Computed values

InV2O4 [I4_1/amd] by r2SCAN+U => maximum magnetic moment on an individual atom 1.86 μB, magnetization 0.00 T, energy advantage of parallel spin alignment over the best alternative arrangement -59 meV per magnetic atom
FeNiIr2 [I-4m2] by r²SCAN => maximum magnetic moment on an individual atom 3.15 μB, magnetization 0.90 T, abs((N_↑ − N_↓)/(N_↑ + N_↓)) at EF 5 %, energy advantage of parallel spin alignment over the best alternative arrangement 5 meV per magnetic atom
gamma-Fe2SiO4 [Fd-3m] by HSE => maximum magnetic moment on an individual atom 3.50 μB, magnetization 0.00 T, energy advantage of parallel spin alignment over the best alternative arrangement -6 meV per magnetic atom; vs observed: Fe2SiO4 (Pnma): ordered moment 4.4 μB (single crystal, for Fe, single-crystal neutron diffraction)
AgInO(AsO4) [P2_1/c] by r2SCAN+rVV10 => maximum magnetic moment on an individual atom 0.42 μB, magnetization 0.00 T, energy advantage of parallel spin alignment over the best alternative arrangement -5 meV per magnetic atom
TiWS4 [P2] by r2SCAN+rVV10 (remark: the magnetic order is undecided) => maximum magnetic moment on an individual atom 0.14 μB, magnetization 0.00 T, abs((N_↑ − N_↓)/(N_↑ + N_↓)) at EF 23 %
Mg4VO5 [I4/m] by r2SCAN+rVV10 => maximum magnetic moment on an individual atom 2.16 μB, magnetization 0.00 T, energy advantage of parallel spin alignment over the best alternative arrangement -55 meV per magnetic atom
Li3RuO4 [P2/c] by r²SCAN => maximum magnetic moment on an individual atom 1.44 μB, magnetization 0.00 T, energy advantage of parallel spin alignment over the best alternative arrangement -28 meV per magnetic atom
MoMn3AlAs4 [Pm] by r2SCAN+rVV10 (remark: the magnetic order is undecided) => maximum magnetic moment on an individual atom 4.10 μB, magnetization 0.24 T, abs((N_↑ − N_↓)/(N_↑ + N_↓)) at EF 25 %, energy advantage of parallel spin alignment over the best alternative arrangement -84 meV per magnetic atom
RbCuMnSe2 [I-4m2] by r²SCAN => maximum magnetic moment on an individual atom 4.10 μB, magnetization 0.00 T, energy advantage of parallel spin alignment over the best alternative arrangement -123 meV per magnetic atom